1. Ti$_{3}$RuO$_{8}$ in Immm: GW (G0W0@HSE06) calculated band gap 1.6 eV
2. cubic Laves phase ScCo$_{2}$: r2SCANh spin contribution to the Sc magnetic moment 0.40 Bohr magnetons, spin contribution to the Co magnetic moment 1.86 Bohr magnetons
3. InYS2 in P2, on the lattice of InBiS2: HSE06 calculated band gap 0.0 eV
4. CaMoN$_{3}$ in C2/m, valence-band holes: HSE06+SOC Seebeck coefficient (1e+18 cm⁻³ doping, 900 K) 827 μV K⁻¹, Seebeck coefficient (1e+19 cm⁻³ doping, 900 K) 631 μV K⁻¹, Seebeck coefficient (1e+20 cm⁻³ doping, 900 K) 432 μV K⁻¹, Seebeck coefficient (1e+21 cm⁻³ doping, 900 K) 229 μV K⁻¹
5. Ca$_{2}$CuO$_{3}$ (dicalcium cuprate) in Immm, point defect S$_{O}$ (next to 2 Cu), 1 in 15: PBEsol density of electronic states g(E) within roughly 0.4 eV on either side of the Fermi level 0.132 states/eV per atom
6. MnRuIrSn in F$\bar{4}$3m: r²SCAN E$_{form}$ -0.3 eV atom⁻¹
7. Se-Ge-As glass (35 at.% Ge and 9 at.% As, balance Se): r2SCAN with HSE06's shift (remark: a learned potential made the glass; this method failed a lab check: Tauc gap, between like materials) calculated Tauc gap 1.31 eV
8. Ru2RhNi2Ti5 in R-3m: r²SCAN E$_{form}$ -0.6 eV atom⁻¹
9. AgInW$_{2}$O$_{8}$ (silver indium tungstate) in P2/c, point defect F$_{O}$, site 4g at 0.37 0.4 0.45: r2SCAN with HSE06 band edges (remark: further charges may be stable) zero-phonon transition energy for hole capture by the q = 0 defect 2.67 eV, relaxation energy for hole capture in charge state 0 0.68 eV, mean energy of the phonons coupled to hole capture by a centre of charge 0 77 meV, lower-bound estimate of the Huang–Rhys parameter S for hole trapping in charge state 0 8.9, classical hole capture barrier (q = 0) 1.44 eV, luminescence peak if a centre of charge 0 captures a hole radiatively 1.99 eV
10. wurtzite beryllium oxide, point defect O$_{i}$: r2SCAN with HSE06 band edges (remark: further charges may be stable) unpaired-electron count n$_{unp}$ at a net charge of +1 1, unpaired-electron count n$_{unp}$ at a net charge of 0 0.00, unpaired-electron count n$_{unp}$ at a net charge of -2 0.00
11. Ca$_{5}$Sn$_{3}$H in Fmmm, neutral point defect V$_{H}$, 36-atom cell: r²SCAN mean radial shift ⟨Δr⟩ of the defect's first neighbours (negative if inward) 0.229 Å, largest host-atom relaxation distance 0.232 Å
12. monoclinic zirconium dioxide in P2$_{1}$/c, electrons as charge carriers: r2SCAN+SOC maximum PF/τ at 300 K 9.6 ×10¹⁰ W/(m K² s), maximum PF/τ at 600 K 24 ×10¹⁰ W/(m K² s), maximum PF/τ at 900 K 39 ×10¹⁰ W/(m K² s)
13. V$_{2}$O$_{3}$F in Cmcm, at 300 K: r2SCAN+U a-axis lattice thermal conductivity of a single 100 nm grain 13 W/(m K), phonon thermal conductivity in the b direction inside one 100 nm grain 9.5 W/(m K), lattice thermal conductivity along the c axis within a single 100 nm grain 18 W/(m K)
14. Pd3BBi in Pm-3m: r²SCAN Re(ε) at 633 nm 14, absorptive part ε$_{2}$ of the complex permittivity for 633 nm light 11
15. Cs$_{2}$CaSe$_{2}$ in Ibam: LDA direction-averaged hole mass m$_{h}$ (harmonic mean) 0.940 m0
16. Hf$_{6}$ZrTi$_{2}$ in P6/mmm: HSE06 calculated band gap 0.0 eV
17. ScCuAs2O7 in C2, #5, p-type carriers: HSE06+SOC maximum PF/τ at 300 K 13 ×10¹⁰ W/(m K² s), maximum PF/τ at 600 K 14 ×10¹⁰ W/(m K² s), maximum PF/τ at 900 K 12 ×10¹⁰ W/(m K² s)
18. Bi4S5Se in C2/m: PET-OMat-S+D3(BJ) (machine-learned potential) E$_{form}$ -0.4 eV atom⁻¹
19. Ca$_{7}$TiN$_{6}$ in Ibam: HSE06 calculated band gap 2.2 eV
20. MnGaMoO$_{6}$ in P4$_{2}$nm, at 300 K: r2SCAN+U a-axis lattice thermal conductivity of a single 100 nm grain 9.4 W/(m K), phonon thermal conductivity in the b direction inside one 100 nm grain 9.4 W/(m K), lattice thermal conductivity along the c axis within a single 100 nm grain 9.9 W/(m K)
21. I4/mcm TiSb2(101) on Ia-3 In2O3(110): r2SCAN+rVV10 closest atomic contact across the interface 1.73 Å, interface dipole potential step ΔV 0.20 eV
22. CaMgAl$_{4}$C$_{4}$ in P$\bar{3}$m1: r²SCAN rigidity modulus 107 GPa, E-modulus 256 GPa
23. VNi5Pd2 in Pbam: r2SCAN+SOC spin part of the magnetisation 0.22 T
24. ZrNb$_{2}$Si$_{2}$C$_{5}$ in P3m1, P3m1 order with 30% unlike pairs: PET-OMat-S (machine-learned potential) incompressibility 171 GPa
25. PrRhIn$_{5}$ in P4/mmm, Cr at infinite dilution: r²SCAN (remark: it replaces Rh; 4f moments left out) solution energy referenced to the solute chemical potential at saturation 0.38 eV, volume change of the host lattice 7.7 Å³ per solute atom, impurity magnetic moment 3.4 Bohr magnetons
26. TlRuH$_{2}$F$_{8}$ in C2/m: r2SCAN+rVV10 shifted to the HSE06 gap n$_{∞}$ 1.73, electronic contribution to the dielectric constant 2.98, refractive index n (λ = 589 nm) 1.81, Δn (long-wavelength limit) 0.171, double refraction for 589 nm light 0.295, direct absorption onset at α = 1 μm⁻¹ 2.80 eV
27. Zn$_{2}$HfSiO$_{6}$ in R3: r²SCAN wavenumber of the lowest-lying optical phonon at the Brillouin zone centre (negative if imaginary) 66.54 cm-1, average electronic part of the relative permittivity 4.146, orientationally averaged refractive index in the long-wavelength limit 2.036, birefringence Δn (n$_{e}$ − n$_{o}$) -0.031
28. sodium fluoride (100) [Fm$\bar{3}$m]/silver molybdate (110) [Fd$\bar{3}$m]: r2SCAN+rVV10 with HSE06 band edges band offset VBM(NaF) − VBM(Ag$_{2}$MoO$_{4}$) -2.07 eV, band offset CBM(NaF) − CBM(Ag$_{2}$MoO$_{4}$) 3.27 eV
29. Ag$_{2}$Se$_{2}$O$_{7}$ in P$\bar{1}$: HSE06 calculated band gap 2.6 eV
30. Ag6Br5Cl in P3m1: r2SCAN+rVV10 Bader volume averaged over Ag sites 21.3 Å^3, Bader volume averaged over Br sites 32.4 Å^3, Bader volume averaged over Cl sites 27.6 Å^3
31. CdGa2O4 in P-42m, -1.2% biaxial strain in the (001) plane: r²SCAN calculated E$_{g}$^dir 2.026 eV [observed: unstrained CdGa2O4 (Fd-3m): band gap 3.5 eV (powder, diffuse reflectance)]
32. NaBeN in Cmce: r2SCAN+SOC r2SCAN+SOC band gap 1.71 eV